First-principles data

According to HSE06 fit to orders, SrV<sub>2</sub>O<sub>5</sub> (#15) (transition: Néel) has a T_N^MF (HSE06, energy mapping) of 171 K and a Weiss temperature θ from exchange constants fitted to HSE06 spin-configuration energies of 152 K.
At the r2SCAN+U level, Ca<sub>4</sub>Fe<sub>3</sub>CrO<sub>10</sub> (#14) shows a C46 of 0.4 GPa.
At the MACE-MPA-0 (machine-learned potential) level, MgZnCd<sub>2</sub>Se<sub>4</sub> (#8) shows a K<sub>0</sub> of 44 GPa.
At the r²SCAN level, MnCoB2 (Pmc21) shows a Mn-3d N(E<sub>F</sub>) per eV per Mn atom of 0.63, a Co-3d N(E<sub>F</sub>) per eV per Co atom of 0.72 and a B-2p N(E<sub>F</sub>) per eV per B atom of 0.088.
At the r²SCAN level, CoNi<sub>2</sub>Sn<sub>2</sub> (#62) shows a net magnetic moment μ of 0.00 μ_B/atom.
At the HSE06 level, CaAg<sub>4</sub>Zn<sub>2</sub> (#139) shows a formation energy of -0.17 eV atom⁻¹.
According to r²SCAN, Pd<sub>4</sub>Cu<sub>5</sub>Ge (#2) has a C45 of 4.6 GPa, a C46 of 11.7 GPa and a C56 of 16.4 GPa.
According to r²SCAN, YScCuAg (P4mm) has a real part of the dielectric constant at a wavelength of 633 nm of -3.2 and an imaginary dielectric function ε<sub>2</sub>(633 nm) of 8.7.
At the r2SCAN+rVV10 level, ZnTe (110) deposited on Ca<sub>3</sub>WO<sub>6</sub> (001) shows a work of separation per unit area of 0.697 J m⁻², a minimum interfacial distance of 1.93 Å and an interface dipole potential step ΔV of 1.78 eV.
At the r2SCAN shifted to the HSE06 gap level, CsMgF3 (Pm-3m) shows a static refractive index n(0) of 1.54, an optical permittivity ε<sub>opt</sub> of 2.36, an index of refraction at 589 nm of 1.55, a ν<sub>d</sub> of 95, a photon energy at which the direct absorption coefficient reaches 1 μm⁻¹ of 9.10 eV and a calculated optical absorption onset relative to E<sub>g</sub> of 0.01 eV.
According to PET-OMAD-S (machine-learned potential), La4Mg3Ga (R-3m) (at 3 GPa) (remark: without LO-TO splitting) has a top zone-centre optical mode of 219 cm⁻¹.
At the GAM level, a (110)-oriented MgTiIrGa surface (#216) (15.3 Å film) shows a calculated energy band gap of 0.00 eV.
According to r²SCAN, TbPdTl (#189) (remark: metallic, and in good metals electrons carry most of the heat) has an electron thermal conductivity k<sub>e</sub> at room temperature (WF law) of 14 W/(m·K), a K/μ of 3.11, a longitudinal wave speed c<sub>L</sub> of 3.36 km s⁻¹, a transverse sound velocity of 1.60 km s⁻¹, an average elastic wave velocity v<sub>m</sub> of 1.79 km s⁻¹, a Debye temperature of 190 K and a minimum lattice thermal conductivity of 0.46 W/(m·K).
According to PET-MAD-S 1.6 (machine-learned potential), MgHf2B6 (P6/mmm) has a lowest zone-center optical phonon frequency (negative if imaginary) of 146.2 cm⁻¹.
At the PET-OMat-S (machine-learned potential) level, Na<sub>3</sub>InCl<sub>6</sub> (#146) shows a volume per atom of 26.1 A^3/atom.
At the r2SCAN+rVV10 level, RbHCl<sub>2</sub> (#166) shows an ab-plane effective electron mass of 0.54 m₀ and a conduction-band effective mass along c of 0.52 m₀.
At the r²SCAN level, Sr<sub>2</sub>BiSbO<sub>6</sub> (#12) (remark: has imaginary modes) shows a wavenumber of the most imaginary phonon mode of -80 cm⁻¹ and an ω<sub>max</sub> of 692 cm⁻¹.
At the r²SCAN level, amorphous CoTaB (atomic ratio Co:Ta:B = 77:16:7) (remark: a learned potential made the glass) shows a specific mass of 10.8 g/cm^3.
According to r²SCAN, La<sub>2</sub>PtZnIn (#11) has a volume per atom of 26.1 A^3/atom.
At the r²SCAN level, Ru<sub>4</sub>Al<sub>3</sub>P (#47) shows a shear elastic modulus of 125 GPa, a Young's modulus of 319 GPa, a Poisson's ratio (μ) of 0.27, a volumetric mass density of 8.30 g/cm^3, an incompressibility K of 231 GPa and an A<sub>U</sub> of 0.07.
At the r2SCAN+rVV10 level, Rb<sub>3</sub>Y<sub>2</sub>NpTe<sub>6</sub> (#12) shows a formation energy of -1.58 eV atom⁻¹.
According to r²SCAN, HoMgNi (#189) has a K<sub>0</sub> of 73 GPa.
At the r2SCAN+rVV10 level, Zn (0001) in contact with LaScO<sub>3</sub> (001) (remark: this method failed a lab check: a work of adhesion's change between two substrates) shows an interface separation energy of 0.87 J m⁻², a work of adhesion W<sub>ad</sub> (at most 2γ_metal) of 0.87 J m⁻² and a Young–Dupré contact angle of 59 °.
At the r²SCAN level, TiIn<sub>2</sub>Sn (#189) shows a largest atom-resolved magnetic moment of 0.79 μB, a magnetization of 0.00 T, a spin polarization ratio at the Fermi energy (absolute value) of 0.00 % and a lowest energy among non-FM spin configurations, referenced to FM of -18 meV per magnetic atom.
According to HSE06, a molybdenum-for-lanthanum substitution (Mo<sub>La</sub>) in amorphous La<sub>2</sub>O<sub>3</sub> (mean over sites) (remark: this method missed its lab check; a learned potential made the glass) has an ε<sub>vert</sub>(-1→0) − E<sub>VBM</sub> of 2.19 eV and a vertical charge transition level below the CBM, charge -1 to 0 of 2.59 eV.
At the r²SCAN level, Lu<sub>4</sub>N<sub>2</sub>S<sub>3</sub> (#12) shows an EFG V<sub>zz</sub> (N) of -2.02 ×10²¹ V/m², a nitrogen electric field gradient (EFG) asymmetry parameter of 0.04, a N NQCC (absolute value) of 0.999 MHz and a highest ν<sub>NQR</sub>(N) of 0.759 MHz.
At the r²SCAN level, Ni<sub>2</sub>RhCu<sub>5</sub> (#55) shows an average interband ε₂ between 800 and 2500 nm of 67.
At the SevenNet-l3i5+D3(BJ) (machine-learned potential) level, K<sub>2</sub>NaAuO (#123) (remark: without LO-TO splitting) shows a top zone-centre optical mode of 413 cm⁻¹.
According to r2SCAN+rVV10, PtTeBr<sub>2</sub> (#2) has a calculated smallest direct gap of 1.03 eV and a calculated band gap with SOC of 0.78 eV.
According to r²SCAN, Ag<sub>5</sub>ZnSn (#123) has an ε″ (interband, 3 eV) of 9.2 and an ε″ (interband, 5 eV) of 4.3.
At the r2SCAN+rVV10 level, C<sub>5</sub>H<sub>9</sub>NO<sub>3</sub>S (#2) shows a volume per atom of 9.3 A^3/atom. Measurements on it find a volume of 10.39 Å³/atom (293 K, diffraction).
At the r²SCAN level, an excess electron self-trapped as a small polaron in c-Zr<sub>3</sub>N<sub>4</sub> (#220) (remark: no self-trapped carrier was found) shows a polaron binding energy of 0.00 eV.